First-principles data

Calculations on triclinic Ag₂AcPbF₈ [P-1, No. 2] with HSE06 yield a calculated least direct gap of 0.17 eV.

Calculations on Er2Te5O13 [P-1] with HSE06 (remark: 4f levels left out) yield a calculated least direct gap of 4.28 eV, a calculated band gap with spin-orbit coupling of 4.13 eV and a calculated least direct gap with spin-orbit coupling of 4.24 eV.

Calculations on trigonal PuLiCs₂Br₆ [P-3m1, No. 164] with r²SCAN+rVV10 yield a calculated least direct gap of 1.04 eV and a calculated band gap with spin-orbit coupling of 0.92 eV.

Calculations on elpasolite HoNaCs₂Cl₆ with r²SCAN+rVV10 (remark: 4f levels left out) yield a calculated least direct gap of 5.77 eV.

With HSE06, we obtain for LaInPO [R-3m] a calculated least direct gap of 2.41 eV and a calculated band gap with spin-orbit coupling of 2.41 eV.

With r²SCAN+rVV10, we obtain for triclinic SnIn₂O₅ [P-1, No. 2] (no spin) a calculated least direct gap of 1.09 eV.

Calculations on monoclinic CdAg₂SiTe₃Se [Cm, No. 8] with r²SCAN+rVV10 yield a calculated least direct gap of 0.68 eV.

When Be2SiO4 (R-3) is measured, the band gap is 8.5 eV (single crystal, 300 K, estimate from VUV reflection and luminescence excitation spectra). With HSE06, we obtain for phenacite (beryllium silicate) a calculated least direct gap of 7.98 eV.

Calculations on LaYO3 [R3c] with r2SCAN yield a calculated least direct gap of 5.01 eV.

Calculations on Ag3AsS4 [Pmn21] with HSE06 yield a calculated least direct gap of 1.57 eV.

Calculations on rhombohedral IrRu₃BiTe₃Se₄ [R3, No. 146] with HSE06 yield a calculated least direct gap of 0.89 eV.

Calculations on orthorhombic Pb₃O₂Br₂ [Pnma, No. 62] with HSE06 yield a calculated least direct gap of 3.35 eV and a calculated band gap with spin-orbit coupling of 3.06 eV.